Simulation summary

r²SCAN run on Li₆SnGeSb₆Te₁₄ (R3) finished: net moment = 0.0 μB/atom
r²SCAN run on LuZr₂NbO₈ (C2) finished: net moment = 0.0 μB/atom
GGA-PBEsol run on BaAgAl4Si2 (R-3m) finished: net moment = 0.0 μB/atom
GGA-PBEsol run on CaMn₂P₂ (P3̄m1), +1.5% [0001] uniaxial strain finished: net moment = 0.7 μB/atom
LDA run on V₂Cr₃Ru (R3̄m) finished: net moment = 0.0 μB/atom
r²SCAN+U run on MgCr₂Sb₂(PO₄)₄ (P1̄) finished: net moment = 0.3 μB/atom
LDA (VWN) run on USbTe (P4/nmm) finished: net moment = 0.8 μB/atom; vs observed: saturation moment per atom 0.64 μB (5 K, spontaneous moment from easy-axis magnetisation)
WC run on Ti5Co4Al (P4/mmm), -2% biaxial strain in the (110) plane (remark: doubtful) finished: net moment = 0.2 μB/atom
r²SCAN+rVV10 run on GeV₂O₇ (P4̄2₁m) finished: net moment = 0.0 μB/atom
r²SCAN run on Sr₄PdCu₃ (Pmm2) finished: net moment = 0.0 μB/atom
r²SCAN run on Cu₅Ti₅Ta₄NbO₂₅ (Pnma) finished: net moment = 0.0 μB/atom
PBEsol+U run on MgVO₃ (Cmcm), +1.6% (100) biaxial strain finished: net moment = 0.2 μB/atom
r²SCAN run on Sc5Co4Al (P4/mmm) finished: net moment = 0.0 μB/atom
LDA+U run on BeMn₃O₆ (R3) finished: net moment = 0.1 μB/atom
r²SCAN0 run on forsterite (dimagnesium silicate) finished: net moment = 0.0 μB/atom
r²SCAN+rVV10 run on NaPbBiSe₃ (Imm2) finished: net moment = 0.0 μB/atom
r²SCAN run on Cu2MnGaS4 (I-42m) finished: net moment = 0.5 μB/atom
LDA run on CoNiPdInSb (Pmm2), (1+1) SL finished: net moment = 0.0 μB/atom
r²SCANh run on TiRhSb (P4/nmm) finished: net moment = 0.0 μB/atom
HSE run on Fe3Co2Ni (P4mm), (110) surface, 5.2 Å film finished: net moment = 2.4 μB/atom
r²SCAN run on Sc₉Te₂ (Cmc2₁) finished: net moment = 0.0 μB/atom
r²SCAN+rVV10 run on Mn₅SiB₂ (I4/mcm) finished: net moment = 1.2 μB/atom; vs observed: saturation moment per atom 0.7664 μB (polycrystal, 5 K, SQUID magnetometry)
r²SCAN+rVV10 run on CuUSn2S5 (Cmc21) finished: net moment = 0.0 μB/atom
GGA-PBEsol run on Ti₃Cu₄ (I4/mmm), -1% [001] uniaxial strain finished: net moment = 0.0 μB/atom
r²SCAN+U run on Ni₄SiO₇ (P6₃) finished: net moment = 0.0 μB/atom
r²SCAN run on Sr₂NpPuO₆ (P2₁/c) finished: net moment = 0.7 μB/atom
r²SCAN+rVV10 run on Ho2SnI2 (R-3m) (remark: 4f moments left out) finished: net moment = 0.0 μB/atom
r²SCAN+rVV10 run on NaDyTe₂ (R3̄m) (remark: 4f moments left out) finished: net moment = 0.0 μB/atom
AM05 run on AcCuTeO₆ (P312) finished: net moment = 0.2 μB/atom
r²SCAN run on ScMnRuH₆ (F4̄3m) finished: net moment = 0.4 μB/atom
GGA-PBEsol run on Tm6CoBi2 (P-62m) (remark: 4f moments left out) finished: net moment = 0.0 μB/atom
HSE run on Ga₈BiAs₇ (F4̄3m) finished: net moment = 0.0 μB/atom